{"compound": "zircon (ZrSiO4)", "system": "+1.5% biaxial strain in the (110) plane", "method": "HSE06+BSE", "lowest direct exciton binding energy [eV]": 0.893, "E_X (lowest bright state) [eV]": 5.753, "real part of the complex refractive index at 589 nm with excitonic effects": 2.046, "expt.": "unstrained ZrSiO4 (zircon, I41/amd): refractive index = 1.95 (average)"}
{"compound": "WMoSe4 (tungsten molybdenum selenide)", "space_group": "#187", "system": "Ni-for-W substitution", "method": "DFT-HSE06", "remark": "further charges may be stable", "(+/0) CTL below the CBM [eV]": 1.21, "(0/−) CTL above the VBM [eV]": 0.73, "(0/−) CTL below the CBM [eV]": 0.69}
{"compound": "FeZrBr7 (iron zirconium bromide)", "space_group": "#7", "method": "r2SCAN+U+rVV10", "Fe–Br nearest-neighbor distance [Å]": 2.28, "Zr–Br nearest-neighbor distance [Å]": 2.48}
{"compound": "Nd2Re3B6 (neodymium rhenium boride)", "space_group": "#15", "method": "DFT-r2SCAN", "formation energy [eV per atom]": -0.50}
{"compound": "mercury(I) tungstate (Hg2WO4)", "space_group": "#7", "method": "r2SCAN with independent particles and HSE06's gap", "V-number": 13.0, "spread of the absorption onset energy E_onset between polarisations [eV]": 0.29, "high-frequency dielectric constant ε_∞ in the independent-particle approximation": 5.59, "theoretical maximum solar cell efficiency for a film 500 nm thick [%]": 1.2, "absorption coefficient at 589 nm [per μm]": 0.00}
{"compound": "V2AlN (vanadium aluminum nitride)", "space_group": "#194", "system": "(10-10) facet", "method": "DFT-r2SCAN", "E_surf [J m⁻²]": 1.87}
{"compound": "Ag3InAl2Se6 (silver indium aluminum selenide)", "space_group": "#82", "method": "r2SCAN+rVV10", "incompressibility [GPa]": 58}
{"compound": "defect chalcopyrite cadmium indium telluride", "system": "positive charge carriers (holes)", "method": "r2SCAN + SOC", "Seebeck coefficient at 900 K and a carrier concentration of 1e+18 cm⁻³ [μV K⁻¹]": 631, "Seebeck coefficient at 900 K and a carrier concentration of 1e+19 cm⁻³ [μV K⁻¹]": 438, "Seebeck coefficient at 900 K and a carrier concentration of 1e+20 cm⁻³ [μV K⁻¹]": 251, "Seebeck coefficient at 900 K and a carrier concentration of 1e+21 cm⁻³ [μV K⁻¹]": 97}
{"compound": "β-thallium(I) tellurite", "method": "r2SCAN+rVV10", "average net Bader charge per Tl atom [e]": 0.71, "average net Bader charge per Te atom [e]": 2.26, "average net Bader charge per O atom [e]": -1.23}
{"compound": "Ta-W-Mn compound Ta5W4Mn", "space_group": "#123", "method": "DFT-r2SCAN", "C11 [GPa]": 399, "C12 [GPa]": 196, "C13 [GPa]": 176, "C33 [GPa]": 416, "C44 [GPa]": 80.2, "C66 [GPa]": 72.6}
{"compound": "SrLa7Ni4Se8S8", "space_group": "#8", "system": "gap: HSE06, wavelength: 248, period: 100, width: 30, height: 150", "method": "PBEsol, with independent particles", "optical constant n of the film at a wavelength of 248 nm": 2.60, "film extinction coefficient at 248 nm": 2.07}
{"compound": "PdCuAs6 (palladium copper arsenide)", "space_group": "#12", "method": "DFT-r2SCAN", "DOS at the Fermi level [per eV per atom]": 0.45}
{"compound": "MgInAlF6 (magnesium indium aluminum fluoride)", "space_group": "#149", "system": "(11-20) facet, F-terminated, with F and F beneath, from the bulk band edges", "method": "DFT-r2SCAN", "surface electron affinity (EA) [eV]": 2.40}
{"compound": "K3Mn2SnBr9 (potassium manganese tin bromide)", "space_group": "#164", "method": "r2SCAN+U+rVV10", "EFG V_zz (Mn) [×10²¹ V/m²]": 0.181, "(V_xx − V_yy)/V_zz at the Mn site": 0.00, "Mn quadrupolar coupling magnitude [MHz]": 1.45, "highest pure quadrupole resonance frequency of manganese [MHz]": 0.434, "EFG V_zz (Sn) [×10²¹ V/m²]": -1.45, "(V_xx − V_yy)/V_zz at the Sn site": 0.00}
{"compound": "RbV3O8", "space_group": "P21/m", "method": "DFT-HSE06", "calculated smallest direct band-gap energy E_g,dir [eV]": 3.61, "calculated E_g (with SOC) [eV]": 3.46}
{"compound": "TiN(100) contact to ML WSSe (S side down)", "method": "r2SCAN+rVV10", "work of separation without relaxation [J m⁻²]": 0.658, "interfacial separation d_int [Å]": 2.971, "contact work function [eV]": 2.860, "sheet-induced vacuum level shift [eV]": 0.645}
{"compound": "CsTmZnSe3 (cesium thulium zinc selenide)", "space_group": "#63", "system": "antisite Tm on the Zn sublattice, in the growth that favours it most", "method": "r2SCAN+rVV10 with HSE06 band edges", "remark": "further charges may be stable", "defect formation energy at the valence band maximum (q = +1) [eV]": -0.06, "defect formation energy at the valence band maximum (q = -1) [eV]": 5.53}
{"compound": "Cd2ZnSe3 (cadmium zinc selenide)", "space_group": "#9", "method": "DFT-PBEsol", "remark": "doubtful", "static k value": 11.3}
{"compound": "PbZnBiH (lead zinc bismuth hydride)", "space_group": "#156", "method": "DFT-PBEsol", "cell volume per atom [Å³/atom]": 21.0}
{"compound": "Ca-Mg-Rh-In compound CaMgRhIn3", "space_group": "#51", "method": "DFT-r2SCAN", "resistivity–mean free path product along the worst axis [×10⁻¹⁶ Ω m²]": 29.5}
{"compound": "marcasite-type CuSe2(010)/monoclinic Ta2O5(100) interface", "method": "r2SCAN+rVV10", "remark": "this method failed a lab check: work of separation", "work of separation (WoS) [J m⁻²]": 0.52}
{"compound": "CaNiH3BP2O10", "space_group": "C2/c", "method": "r2SCAN+U", "cell volume per atom [Å³/atom]": 9.8, "expt.": "volume = 9.76 Å³/atom (295 K, diffraction)"}
{"compound": "ErCo2Zn2C (erbium cobalt zinc carbide)", "space_group": "#123", "method": "DFT-r2SCAN", "cell volume per atom [Å³/atom]": 13.1}
{"compound": "TiNiGe", "space_group": "Pnma", "method": "DFT-r2SCAN", "incompressibility [GPa]": 172}
{"compound": "Fr2TlGaCl6 (francium thallium gallium chloride)", "space_group": "#225", "method": "PBEsol+SOC", "hole effective mass m_h* harmonically averaged over directions [m_e]": 0.695, "Hill-averaged shear modulus G_H [GPa]": 9.10, "Young's modulus E in the Hill approximation [GPa]": 24.11, "elastic stiffness c11 [GPa]": 46.12, "elastic stiffness c12 [GPa]": 11.49}
{"compound": "YTi2Rh2", "space_group": "I4/mmm", "system": "(100) surface, 8.4 Å film", "method": "DFT-r2SCAN", "average nearest-neighbour interatomic distance [Å]": 2.520, "slab thickness between the outermost nuclei [Å]": 6.334, "shortest interatomic distance d_min [Å]": 2.343}
{"compound": "Zr2Rh2Ga3", "space_group": "C2/m", "method": "DFT-r2SCAN", "remark": "metallic, and in good metals electrons carry most of the heat", "Pugh's ratio B/G": 2.28, "longitudinal sound velocity v_L [km s⁻¹]": 5.36, "transverse acoustic velocity [km s⁻¹]": 2.82, "mean sound velocity v_m [km s⁻¹]": 3.15, "Debye temperature T_D [K]": 367, "κ_min [W m⁻¹ K⁻¹]": 0.93}
{"compound": "CsK2Au3Sb2 (cesium potassium gold antimonide)", "space_group": "#166", "method": "PBEsol+D3", "electron effective mass [m_e]": 0.11}
{"compound": "Ce2SeCl2F2", "space_group": "#166", "method": "r2SCAN+rVV10", "E_exf per unit area [meV/Å²]": 13.0, "layer exfoliation energy (ΔE_exf) [meV per atom]": 28, "single-layer ionization energy (IE) [eV]": 5.71, "χ (monolayer) [eV]": 4.72}
{"compound": "Mg-Pt-Cu compound Mg6PtCu5", "space_group": "#65", "method": "DFT-r2SCAN", "optical absorption per unit volume of a small spherical particle in water between 400 and 700 nm [μm²/μm³]": 16, "optical absorption per unit volume of a small spherical particle in water between 700 and 1350 nm [μm²/μm³]": 2.4}
{"compound": "tellurium(IV) chloride (TeCl4)", "space_group": "#15", "method": "r2SCAN+rVV10", "occupation n_5s per Te atom": 1.9, "VBM-referenced center of mass of the occupied Te 5s partial DOS [eV]": -10.67, "occupation n_5p per Te atom": 2.6, "occupation n_3p per Cl atom": 5.3, "VBM-referenced center of mass of the occupied Cl 3p partial DOS [eV]": -1.97}
{"compound": "FrRb2HgF6 (francium rubidium mercury fluoride)", "space_group": "#14", "method": "DFT-r2SCAN", "Hg–F nearest-neighbor distance [Å]": 2.10, "Rb–F nearest-neighbor distance [Å]": 2.71, "Fr–F nearest-neighbor distance [Å]": 2.92}